Formula & Space group & System & measured & Functional & Remark & Result \\
\hline
BeCu & Pm-3m, no. 221 & - & volume 9.82 Å³/atom (diffraction) & PBEsol, at 300 K with vibrations & - & PBEsol volume at 300 K including vibrational effects 9.62 Å^3/atom \\
KTl2 & Fd-3m, no. 227 & - & - & DFT-r2SCAN & - & total magnetic moment per atom 0.0 μ_B/atom \\
Y3Ga2Al3N8 & Pm & - & - & SCAN & - & theoretical bandgap 1.7 eV \\
Li2Ca3N6 & P63/mcm & - & - & r2SCAN+rVV10 & - & smallest eigenvalue of the plasma frequency tensor 1.37 eV; solar absorption efficiency of a flat surface 50 %; plasmonic FOM (−Re ε/Im ε) at 1550 nm 0.28; reflectance (1550 nm) 55 %; visible light transmittance of a film 10 nm thick 71 %; reflectance contrast between polarisations at 1550 nm 31 points \\
ClTl & Fm-3m, no. 225 & - & ClTl (Pm-3m): refractive index 2.247 (at 589 nm) & r2SCAN, of the electrons alone, at long wavelengths & - & index of refraction (n) 2.012; n_max − n_min 0.000 \\
CaZn2P2 & P-3m1 & - & - & DFT-r2SCAN & - & ρ_calc 4.07 g/cm^3; formation energy ΔEcp relative to the most competing phases -105 meV atom⁻¹; E_coh 3.21 eV per atom \\
Cl6ITa & C2, no. 5 & - & - & rev-vdW-DF2 & - & ρ_calc 3.55 g/cm^3; formation energy ΔEcp relative to the most competing phases 20 meV atom⁻¹ \\
antifluorite Li2Se & Fm-3m & - & - & AM05 & - & mh* (harmonic average over directions) 0.583 m₀ \\
orthorhombic perovskite BaO3Pu & - & - & - & DFT-r2SCAN & the magnetic order is undecided & total magnetic moment per atom 0.8 μ_B/atom \\
AuCu I & - & biaxial ε∥ = +1%, (001) plane & - & EAM (force field) & - & lowest zone-center optical phonon frequency (negative if imaginary) 144.6 1/cm \\
C2PtRb2 & P-3m1, no. 164 & (0001) plane strained biaxially by +3%, remaining dimensions unchanged & - & PET-OMat-S (machine-learned potential) & - & strain-induced change in total energy 7.844 meV atom⁻¹; ⟨σ∥⟩ (tension positive) 1.440 GPa \\
rock-salt YSe & Fm-3m & +2% biaxial strain in the (001) plane & - & DFT-PBEsol & - & ρ_calc 5.839 g/cm^3; ⟨dNN⟩ 2.836 Å; minimum distance from Se to its nearest neighbors 2.836 Å; longest Se bond length in the first coordination shell 2.901 Å; strain along the (001) plane normal -0.320 % \\
Al3PAs2 & I-4m2 & - & - & SCAN & - & theoretical bandgap 1.8 eV \\
NiZn3 & P4/mmm, no. 123 & - & - & WC & - & average DOS within approximately ±0.2 eV of the Fermi level 0.363 states/eV per atom; average electron speed at the Fermi level 6.627 10⁵ m/s \\
Cr2O8RbSrTl & R3m, no. 160 & - & - & r2SCAN+rVV10 & - & average volume per atom 15 Å^3/atom \\
Na2Li3Cu2Ge2 & P-3m1 & - & - & DFT-PBE & - & ΔEf -0.2 eV per atom \\
zinc-blende InP & F-43m & -1% uniaxial strain along [110] & unstrained InP (zincblende, F-43m): band gap 1.34 eV (300 K) & DFT-HSE06 & - & theoretical bandgap 1.2 eV \\
monoclinic GaAlO3 & C2/m & - & - & vdW-DF2 & - & electron band mass 0.33 m₀ \\
Ga7Pd5 & R-3m, no. 166 & - & - & DFT-r2SCAN & - & ρ_calc 8.86 g/cm^3; formation energy ΔEcp relative to the most competing phases 26 meV atom⁻¹; E_coh 3.90 eV per atom; Fermi-level density of states 0.26 per eV per atom \\
Co3Te4 & C2/m & - & - & r2SCAN+rVV10 & - & ΔEf 0.0 eV per atom \\
H4Ti3Zr & Pmmm, no. 47 & - & - & DFT-r2SCAN & - & theoretical bandgap 0.0 eV \\
Li4O6Rb2U & P-3m1, no. 164 & - & - & DFT-r2SCAN & - & theoretical bandgap 2.4 eV \\
Au3SiTl & Amm2, no. 38 & - & - & DFT-r2SCAN & - & ρ_calc 12.58 g/cm^3; formation energy ΔEcp relative to the most competing phases -22 meV atom⁻¹; E_coh 3.49 eV per atom; Fermi-level density of states 0.153 per eV per atom \\
γ-GeSe & P63mc & - & GeSe (Pnma): formation enthalpy -50.3 kJ/mol (298.15 K) & r2SCAN+D4 & - & ΔEf -0.2 eV per atom \\
CuInMg & P-62m, no. 189 & - & - & DFT-r2SCAN & - & average volume per atom 18 Å^3/atom \\
ScRu2Cu3Zn4 & P4/mmm & - & - & DFT-r2SCAN & - & ρ_calc 8.58 g/cm^3; E_coh 3.55 eV per atom; Fermi-level density of states 0.60 per eV per atom \\
K4CrAgP2 & Pmma & - & - & r2SCAN+rVV10 & - & theoretical minimum direct energy gap 0.90 eV \\
Hf2LiN4V & I-4m2, no. 119 & - & - & DFT-PBEsol & - & average volume per atom 10 Å^3/atom \\
Bi3I2O4Tl & Amm2, no. 38 & - & - & DFT-HSE06 & - & theoretical minimum direct energy gap 2.77 eV \\
CaB2S4 & I-4 & - & - & DFT-r2SCAN & - & ρ_calc 2.53 g/cm^3; formation energy ΔEcp relative to the most competing phases 64 meV atom⁻¹; E_coh 4.75 eV per atom \\
CuIn & P4/nmm, no. 129 & in the TiCu lattice & - & rev-vdW-DF2 & - & theoretical bandgap 0.0 eV \\
L12 Rh3Ti & - & - & - & SCAN & - & ΔEf -0.7 eV per atom \\